DFT results

Within r2SCAN meta-GGA, Na2YPuO6 [R3] is found to have an electron mass (in the ab plane) of 7.2 m_e and an electron mass (along c) of 12 m_e.
Ta3Mo5 [Immm] was studied in r2SCAN meta-GGA, where its resistivity times mean free path along worst axis equals 13.6 ×10⁻¹⁶ Ω m².
Within r2SCAN meta-GGA, MgHf4Rh5 [P4/mmm] is found to have a width of hyperbolic range of 0.00 eV and a mean interband ε2 from 800 to 2500 nm of 32.
K3LiU2Te6 [C2/m] was studied in r²SCAN+rVV10, where its field gradient Vzz (Li) equals 0.01 ×10²¹ V/m².
the La(001)/ε-TaN-structured TaN(11−20) interface was studied in r²SCAN+rVV10 (remark: this method failed its lab check), where its work of separation equals 2.58 J/m², its work of adhesion (at most twice the metal's surface energy) equals 1.68 J/m² and its contact angle equals 0 degrees.
Ca2MgBiN [P4/mmm] was studied in r2SCAN meta-GGA, where its mean phonon frequency equals 209 cm-1, its Debye temperature of the mean phonon frequency equals 401 K, its widest phonon gap equals 0 cm-1, its zero point energy equals 38.9 meV/atom and its isochoric specific heat at 298 K equals 0.344 J/(g K).
Within PBEsol+DMFT, Nb4O5 [P4_2/nmc] (+1.2% equibiaxial strain in (100)) is found to have a largest lasting moment of a d shell in the paramagnet of 0.093 μB, a largest instantaneous moment of a d shell of 1.581 μB and a mass enhancement of the quasiparticles of 1.136.
La3AgAu [Cmcm] was studied in r2SCAN meta-GGA, where its bulk modulus equals 45 GPa.
Within PBE+D3, hexagonal Laves phase ScFe2 [P6_3/mmc] is found to have a volume of 13.5 Å³ per atom. As measured, ScFe2 (Fd-3m) has a volume of 14.53 Å³/atom (diffraction).
InAl2P2As [I-4m2] (-3% equibiaxial strain in (110)) was studied in r²SCAN+D4, where its energy relative to the unstrained cell equals 15.99 meV/atom and its mean in-plane stress, positive in tension equals -3.869 GPa.
Within r2SCAN meta-GGA, Ta2RuPt6 [C2/m] is found to have a resistivity times mean free path along worst axis of 17.3 ×10⁻¹⁶ Ω m².
Within PBEsol+SOC, LaAuSb2 [P4/nmm] is found to have a superconducting temperature at other mu star (0.10) of 1.0 K and a superconducting temperature at other mu star (0.16) of 0.27 K.
TiTa2W3Ru3Sn [P4/nmm] was studied in r2SCAN meta-GGA, where its shear modulus equals 120 GPa and its Young's modulus equals 311 GPa.
Within r2SCAN meta-GGA, BaCaAu2In2 [P-3m1] is found to have a shear modulus of 15.9 GPa, a Young's modulus of 42.9 GPa, a Poisson ratio of 0.35, a density of 8.05 g/cm³, a hydrostatic bulk modulus of 45.0 GPa and a universal anisotropy index of 0.99.
Within r2SCAN meta-GGA, LiPbGaF6 [P312] is found to have a field gradient Vzz (Ga) of 0.26 ×10²¹ V/m², a field gradient's asymmetry (Ga) of 0.00, a quadrupole coupling size (Ga) of 1.08 MHz, a highest NQR line (Ga) of 0.541 MHz, a field gradient Vzz (F) of 8.35 ×10²¹ V/m² and a field gradient's asymmetry (F) of 0.37.
Within B3LYP, double perovskite Ba2GdNbO6 [I4/m] is found to have a theoretical band gap of 4.88 eV.
Sr2MoO5 [P1] was studied in r2SCAN meta-GGA (remark: without LO-TO splitting), where its top optical phonon equals 883 cm⁻¹.
AlInN2 [P-4m2] was studied in DFT-LDA, where its volume equals 12.4 Å³ per atom.
Nb5O12F [Pmma] was studied in r2SCAN meta-GGA (remark: has imaginary modes; without LO-TO splitting), where its top optical phonon equals 948 cm⁻¹.
Within r2SCAN meta-GGA, Sc2MgIr2 [Immm] is found to have a quadrupole coupling size (Mg) of 17.9 MHz and a highest NQR line (Mg) of 5.07 MHz.
Within SevenNet-l3i5 (machine-learned potential), AlB2-type ZrB2 (uniaxial strain ε = -2.4% along [1-100]) is found to have a lowest optical phonon at the zone centre (negative if imaginary) of 340.7 cm⁻¹.
Within r2SCAN meta-GGA, SiCl3 [C2/m] is found to have a Frohlich coupling (hole) of 2.7 and a Frohlich coupling (electron) of 1.3.
Within PET-OMat-S (machine-learned potential), Sn2Ge4Si3C3 [Cm] is found to have a shear modulus (Hill average) of 46.28 GPa, a Young's modulus (Hill average) of 117.2 GPa, a highest zone-centre vibration of the computed cell of 581.1 cm⁻¹, an energy of mixing from Ge2SiC and Sn2SiC in the P3m1 structure of 9.451 meV/atom, a Poisson's ratio (Hill average) of 0.266 and a Vickers hardness (empirical estimate) of 6.989 GPa.
D0a TiCu3 was studied in MACE-MPA-0 (machine-learned potential), where its energy of formation equals -0.10 eV per atom.
Sr2ZnO2Br2 [C2/m] (+1% equibiaxial strain in (100)) was studied in DFT (PBEsol), where its energy relative to the unstrained cell equals 0.861 meV/atom and its mean in-plane stress, positive in tension equals 0.635 GPa.
Mo3Al2Si4 [C2] was studied in vdW-DF3-opt1, where its theoretical band gap equals 0.00 eV.
SrAg2P4O12 [P4/nbm] (at 300 K) was studied in r2SCAN meta-GGA, where its lattice thermal conductivity equals 1.6 W/(m K), its isotopically pure lattice thermal conductivity equals 1.6 W/(m K), its lattice thermal conductivity in 100 nm grains equals 1.4 W/(m K), its lattice thermal diffusivity equals 0.74 mm²/s, its isochoric heat capacity equals 2.10 MJ/(m³ K) and its heat capacity weighted anharmonic linewidth percent of frequency equals 3.2.
Ca2InAlS5 [Cmc21] was studied in r2SCAN meta-GGA, where its strongest Raman line equals 304 cm-1, its strongest Raman line percent of area equals 27, its strongest Raman line efficiency equals 590 ×10⁻⁹ per cm per sr, its total Raman efficiency equals 2200 ×10⁻⁹ per cm per sr and its mean electronic permittivity equals 5.51.
Within r2SCAN meta-GGA, the point defect Li_Mg in MgNi2In [P4/mmm] (1/8 substitution) is found to have a lattice constant a of 4.157 Å, a lattice constant c of 3.297 Å, a mean distance from the doped site to its 8 nearest neighbours of 2.642 Å and a change in volume per atom of -0.879 %.
Within r2SCAN meta-GGA, SrMg2Ir2 [I4/mmm] is found to have an interband ε2 (3 eV) of 14 and an interband ε2 (5 eV) of 5.3.
RbLi2Sb [R-3m] was studied in DFT (PBEsol), where its energy of formation equals -0.57 eV per atom.
Within r²SCAN+rVV10, Na3LaAc2S6 [C2/m] is found to have a mean Bader charge (Na) of 0.87 e, a mean Bader charge (La) of 1.92 e, a mean Bader charge (Ac) of 2.04 e and a mean Bader charge (S) of -1.43 e.